DFT results

| crystal | symmetry | system | measured | functional | remark | calculated band-gap energy [eV] |
|---|---|---|---|---|---|---|
| Tl2ZrW3O12 | R-3m, #166 | - | - | DFT-HSE06 | - | 4.00 |
| AuAg5Zn6(100) surface | C2/m, #12 | 20.3 Å slab | - | DFT-HSE06 | - | 0.00 |
| Li2CaHgAl6Si6O24 | P-3, #147 | - | - | DFT-r2SCAN | - | 3.50 |
| zirconium ditelluride (ZrTe2) | P63mc, #186 | - | - | r2SCAN+D3(BJ) | - | 0.00 |
| Cs2Cu2HfSe4 | C2, #5 | - | - | SCAN+rVV10 | - | 0.30 |
| Sr6Br7Cl5 | Amm2, #38 | - | - | DFT-HSE06 | - | 5.91 |
| Ag2TeI6 | R-3, #148 | - | - | r2SCAN+D3(BJ) | - | 1.56 |
| MoCo2Cu | I4/mmm | - | - | optB86b-vdW | - | 0.00 |
| Sn3MgO4 | Amm2, #38 | - | - | DD-r2SCANH | - | 1.93 |
| Na3CrCl6 | P-31c | - | - | DFT-HSE06 | - | 4.35 |
| V3O5F | P21 | - | - | DFT-HSE06 | - | 1.08 |
| ZnAs | P-1 | on the lattice of ZnP | unstrained ZnAs (Pbca): band gap = 0.9 eV (diffuse reflectance) | DFT-HSE06 | - | 0.00 |
| Lu(SeO3)F | P21/m, #11 | - | - | DFT-HSE06 | - | 5.41 |
| Sr2PdSb2 | C2/m, #12 | - | - | r2SCAN+rVV10 | - | 0.00 |
| In2CrS4 | Imma, #74 | - | - | DFT-HSE06 | - | 0.65 |
| BaLaMgRuO6 | R3 | - | - | DFT-r2SCAN | - | 1.18 |
| lead(IV) iodide (PbI4) | I-42m, #121 | - | - | HSE06+D3 | - | 1.80 |
| SnMoO4F2 | P-1, #2 | - | - | r2SCAN+rVV10 | - | 3.11 |
| Ruddlesden-Popper Ba2ZrO4 | I4/mmm, #139 | pressurized to 9 GPa | - | DFT (LDA) | - | 2.95 |
| lanthanum disilicate (La2Si2O7) | C2/m, #12 | - | - | DFT-HSE06 | - | 6.27 |
| FeCoAl2 | I4/mmm, #139 | - | - | DFT-HSE06 | - | 0.00 |
| ordered TiS1.25Te0.75 | P3m1, #156 | +1.2% uniaxial strain parallel to [11-20] | - | r2SCAN+D3(BJ)-ATM | - | 0.00 |
| BSiGeP | P-4, #81 | - | - | MS2 | - | 0.66 |
| Cs4IrS4 | C2/m, #12 | - | - | DFT-PBEsol | not the ground state; doubtful: the gap is so narrow that the bands may be crossed or inverted | 0.06 |
| Pt3Se4 | C2/m | - | - | DFT-HSE06 | - | 0.00 |
| Bi2FeSnO6 | P21/c | - | - | DFT-HSE06 | - | 2.94 |
| PbNpZrO6 | P-31c, #163 | - | - | DFT-r2SCAN | - | 1.87 |
| BaSn4O9 | P321, #150 | - | - | DFT-HSE06 | - | 3.70 |
| BaCaS2 | R-3m | - | - | DFT-HSE06 | - | 3.06 |
| Ti5Al | Cmmm | +1.6% biaxial strain in the (001) plane | - | v2-sregTM | - | 0.00 |
| NaScTi2O6 | R3, #146 | - | - | TASK | - | 4.10 |
| cubic europium titanate | - | - | - | HSEsol | - | 0.54 |